CrNiIr2 (Pmmm) by r²SCAN -> computed band gap 0.00 eV
NiPd5Au4 (P4/mmm) by r²SCAN -> computed band gap 0.00 eV
Tl2MnI5 (P1) by HSE06 -> computed band gap 0.00 eV
BaY2O4 (barium yttrium oxide) (Fd-3m), biaxially strained by +2.25% in the (110) plane by revM11 -> computed band gap 9.74 eV
Ba3SrSn2O8 (Amm2) by PBEsol+D3 -> computed band gap 2.67 eV
Zr2TaS5Te (Cm), biaxially strained by -0.5% in the (001) plane by HSE06+D3(BJ) -> computed band gap 0.00 eV
RbH2I (Pmmn) by HSE06+D3(BJ) -> computed band gap 5.47 eV
CuCd2InSe4 (Cm) by HSE06 -> computed band gap 0.70 eV; vs expt.: CuCd2InSe4 (alloy, F-43m): band gap = 1.05 eV
In4AlN5 (Cm), -1.5% biaxial strain in the (001) plane by HSE06 -> computed band gap 1.12 eV
Sc(AsF6)F2 (P2_1/c) by r2SCAN+rVV10 -> computed band gap 6.08 eV
C6H16Cl2N2O3 (P2_1) by HSE06 -> computed band gap 6.41 eV
Ag2InF5 (Cmcm), +0.5% biaxial strain in the (010) plane by HSE06 -> computed band gap 2.94 eV
MnIr6Ga5 (Immm) by r²SCAN -> computed band gap 0.00 eV
Mg2AlB6 (Pbam) by r²SCAN -> computed band gap 0.00 eV
Ba2ZnO3 (C2/c) by r²SCAN -> computed band gap 3.52 eV
CdSnSbAs (Cc) by r2SCAN+rVV10 -> computed band gap 0.00 eV
InAl4Sb5 (I-4m2), (100) facet, 8.8 Å thick layer by MGGAC -> computed band gap 1.33 eV
TlNpS2Cl (P2_1/m) by HSE06 -> computed band gap 2.17 eV
SrTlO6I (P312), -1% uniaxial strain along [1-100] by DD-r2SCANH -> computed band gap 4.58 eV
RbErSnTe3 (P2_1/m) by HSE06 (remark: 4f levels left out) -> computed band gap 1.33 eV
YCd4O(BO3)3 (Cm) by HSE06+D3 -> computed band gap 3.83 eV
NbTi2C3 (P-3m1), (10-10) facet, 5.3 Å thick layer by HSE12 -> computed band gap 0.00 eV
Mn3Pt (P-4m2), biaxially strained by +4.5% in the (100) plane by MS-B86bl -> computed band gap 0.00 eV; vs expt.: unstrained Mn3Pt (cubic L1_2, Pm-3m): band gap = 0 eV (metallic, no gap)
AgHg(SO4)2 (C2/m) by HSE06 -> computed band gap 1.68 eV